{"compound": "AlN", "system": "under uniaxial strain of -1.2% in the [1-100] direction", "method": "DFT-r2SCAN", "E(ε) − E(0) [meV atom⁻¹]": 1.723, "uniaxial stress σ (positive in tension) [GPa]": -4.213}
{"compound": "ordered CdS₀.₅Se₀.₂₅Te₀.₂₅", "space_group": "P3m1", "method": "Stillinger-Weber (force field)", "frequency of the lowest Γ-point optical mode (negative values denote imaginary frequencies) [cm^-1]": 47.72}
{"compound": "B₂NAs", "space_group": "P-4m2", "system": "under uniaxial strain of +3% in the [110] direction", "method": "GFN1-xTB (tight binding)", "atomic volume [Å3/atom]": 9.7}
{"compound": "B2 YMg", "method": "DFT-r2SCAN", "atomic volume [Å3/atom]": 27.7, "experimental value": "volume 27.65 Å³/atom (diffraction)"}
{"compound": "InGa₂B₂P₅", "space_group": "I-4m2", "method": "LAK", "atomic volume [Å3/atom]": 18.0}
{"compound": "Hf₃Rh₂IrBi₃", "space_group": "P3m1", "method": "DFT-PBE", "density ρ [g/cc]": 12.94, "E_compound − E_competing phases [meV atom⁻¹]": -10, "atomisation energy per atom [eV atom⁻¹]": 5.68, "N(EF) [per eV per atom]": 0.009}
{"compound": "Y₃Zn₁₁", "space_group": "Immm", "method": "r²SCAN+rVV10", "density ρ [g/cc]": 6.80, "E_compound − E_competing phases [meV atom⁻¹]": 0, "atomisation energy per atom [eV atom⁻¹]": 2.64, "N(EF) [per eV per atom]": 0.40}
{"compound": "Ba2CuO2Br", "space_group": "R-3m", "method": "DFT-PBEsol", "arithmetic mean of the Voigt and Reuss shear moduli [GPa]": 14.91, "VRH Young's modulus [GPa]": 40.40, "c11 [GPa]": 71.79, "c12 [GPa]": 39.56, "c13 [GPa]": 32.20}
{"compound": "NaSmO₂", "space_group": "Fd-3m", "method": "DFT-HSE06", "remark": "4f levels left out", "calculated minimum vertical gap between the valence and conduction bands [eV]": 5.33}
{"compound": "LiNiH3", "space_group": "Pm-3m", "method": "DFT-PBEsol", "ρel-ph (T = 300 K, lowest-resistivity direction) [micro-ohm cm]": 4.71, "maximum-to-minimum directional resistivity ratio": 1.00, "phonon-limited electrical resistivity at 77 K from the Ziman formula [micro-ohm cm]": 0.12, "temperature coefficient of the phonon-limited resistivity at 300 K [% per K]": 0.64, "electron mean free time in the Drude model at 300 K [fs]": 26.5, "Drude plasma frequency ωp from PBEsol [eV]": 6.27}
{"compound": "RbOH·2H₂O", "space_group": "P4mm", "method": "r²SCAN+rVV10", "magnetic moment [μB per atom]": 0.00}
{"compound": "LiBiHf₂O₆", "space_group": "I-42m", "system": "under an applied pressure of 8 GPa", "method": "DFT-PBEsol", "remark": "doubtful", "hole effective mass mh* harmonically averaged over directions [m_0]": 1.082}